With r2SCAN+U, we obtain for Ni2As2O7 [P1] a volume per atom of 11 A^3/atom. Experimentally, it has a volume of 11.44 Å³/atom (295 K, diffraction).

Calculations on GaSi2Sb [Pm] with r2SCAN+rVV10 yield a volume per atom of 24 A^3/atom.

Calculations on F₁₁Pd₂Y [I4/mcm] with r²SCAN yield a volume per atom of 14 A^3/atom.

Calculations on C₁₂H₁₈CdN₁₀O₁₀P₂ [P-1] with r2SCAN+rVV10 yield a volume per atom of 10 A^3/atom.

With r²SCAN, we obtain for Sc2HfGa9 [P4/mmm] a volume per atom of 17 A^3/atom.

With HSE12s, we obtain for AuGa₂Mg₄Pt₃ [C2] a volume per atom of 18 A^3/atom.

Calculations on C₈H₇N₃O₃S [P-1] with r2SCAN+rVV10 yield a volume per atom of 10 A^3/atom. Experiment gives it a volume of 11.04 Å³/atom (293 K, diffraction).

With r²SCAN, we obtain for CCr₅Ge₃ [P6₃/mcm] a volume per atom of 13 A^3/atom.

With PBEsol, we obtain for GeMnRhTi [F-43m] (biaxially strained by -1.6% in the (001) plane) a volume per atom of 13 A^3/atom.

Calculations on spinel CuS₄Ti₂ [Fd-3m] with PBEsol yield a volume per atom of 17 A^3/atom. In experiments on CuS4Ti2 (Fd-3m), the volume is 17.89 Å³/atom (293 K, diffraction).

Calculations on BiO₆VZn₂ [P-1] with r2SCAN+rVV10 yield a volume per atom of 13 A^3/atom.

Calculations on Mn3SnO8 [P2] with r2SCAN+U yield a volume per atom of 10 A^3/atom.

With r2SCAN+U, we obtain for Ba₄O₁₂Pu₃Zn [P-1] a volume per atom of 16 A^3/atom.

With HISS, we obtain for AgAu₂Zn [P4/mmm] (external pressure of 4 GPa) a volume per atom of 16 A^3/atom.

With PBEsol, we obtain for ordered InP₀.₂₅As₀.₇₅ [Pmm2] a volume per atom of 27 A^3/atom.

With PBEsol, we obtain for Sr2WTiO6 [C2/m] a volume per atom of 12 A^3/atom.

With r²SCAN, we obtain for Al₂Au₃Ba [Cmcm] a volume per atom of 22 A^3/atom.

With vdW-DF-C09, we obtain for ScGaAlN3 [P3m1] (-1.5% biaxial strain in the (0001) plane) a volume per atom of 10 A^3/atom.

With r²SCAN, we obtain for Sc2RuCuGa4 [Amm2] a volume per atom of 16 A^3/atom.

Calculations on InGa2AlSb4 [P-42m] with PET-MAD-S 1.6 (machine-learned potential) yield a volume per atom of 31 A^3/atom.

Calculations on CN₂O₂Sm₂ [P-3m1] with r²SCAN yield a volume per atom of 15 A^3/atom.

Calculations on Bi6MoO12 [R-3] with r2SCAN+rVV10 yield a volume per atom of 15 A^3/atom.

With r2SCAN+rVV10, we obtain for BeCd₃Te₄ [P6₃mc] a volume per atom of 31 A^3/atom.

Calculations on Ba₄Bi₂Se [I4/mmm] with r²SCAN yield a volume per atom of 47 A^3/atom.